Calculated properties

AgCdH₆Ir (F4̄3m, #216), in the NaCdIrH₆ lattice; DSH; calculated VBM–CBM gap 4.19 eV
Br₃Cl₂In₂Tl₃ (Cm, #8), (001)-plane biaxial strain: +2.4%, cell clamped out of plane; RS-DDH; calculated VBM–CBM gap 3.38 eV
CsH₈Pd₂Rb₃ (P4̄, #81); HSE06 hybrid DFT; calculated VBM–CBM gap 4.28 eV
BiInS3 (P21/m); GW (G0W0@HSE06); calculated VBM–CBM gap 1.94 eV; vs measured: BiInS3 (Pnma): band gap 1.3 eV (film, 500 nm, optical absorption)
AsFrO₄Sr (P2₁/m, #11); r2SCAN meta-GGA; calculated VBM–CBM gap 4.45 eV
Cs₂RhS₄V (Fddd, #70); HSE06 hybrid DFT; calculated VBM–CBM gap 1.48 eV
Mo₃Se₄Te₄W (P3m1, #156); HSE06 hybrid DFT; calculated VBM–CBM gap 0.76 eV
AsF₈Sc (P2₁, #4); r2SCAN+rVV10; calculated VBM–CBM gap 6.15 eV
LaYO₃ (lanthanum yttriate) (P3̄m1, #164), -1% [0001] uniaxial strain; HSE06 hybrid DFT; calculated VBM–CBM gap 5.45 eV
F₈GaNa₂Zn (Cmmm, #65); HSE06 hybrid DFT; calculated VBM–CBM gap 1.71 eV
NiTa₂W₃ (R3̄m, #166); DFT-LDA; calculated VBM–CBM gap 0.00 eV
CdZnO2 (P-4m2); r2SCAN meta-GGA; calculated VBM–CBM gap 0.37 eV
α-calcium silicon nitride; GGA-PBE; calculated VBM–CBM gap 3.45 eV; vs measured: optical gap 4.5 eV (at an unstated temperature, by diffuse reflectance)
Cu₂CdGeS₄ (copper cadmium germanium sulfide) (I4̄, #82), in the Cu₂ZnGeS₄ lattice; HSE06 hybrid DFT; calculated VBM–CBM gap 1.97 eV; vs measured: unstrained Cu2CdGeS4 (orthorhombic, Pmn21): band gap 2.05 eV
C₇H₁₁MnN₂O₄P (P2₁, #4); HSE06 hybrid DFT; calculated VBM–CBM gap 3.25 eV
Ag₇Al₂Sr₃ (R3̄m, #166); r2SCAN meta-GGA; calculated VBM–CBM gap 0.00 eV
AlC₄TiV₂ (C2/m, #12), (010)-oriented surface, t_film = 4.4 Å; HSE06 hybrid DFT; calculated VBM–CBM gap 0.00 eV
Br₆CeSn (C2/m, #12); HSE06 hybrid DFT; calculated VBM–CBM gap 1.24 eV
Cd₃PbS₄ (I4̄2m, #121); DFT-LDA; calculated VBM–CBM gap 1.44 eV
C₅Ge₇Pb₄ (Pm, #6), pressurized to 10 GPa; HSE06 hybrid DFT; calculated VBM–CBM gap 0.00 eV
CdMg₃Se₄ (Pmn2₁, #31); G0W0 with spin-orbit coupling; calculated VBM–CBM gap 3.76 eV
C12H14O5S (P-1); HSE06 hybrid DFT; calculated VBM–CBM gap 5.99 eV
FrCuFeF6 (P1); HSE06 hybrid DFT; calculated VBM–CBM gap 3.86 eV
Ba₅Ga₄S₇Te₄ (Imm2, #44); HSE06 hybrid DFT; calculated VBM–CBM gap 1.92 eV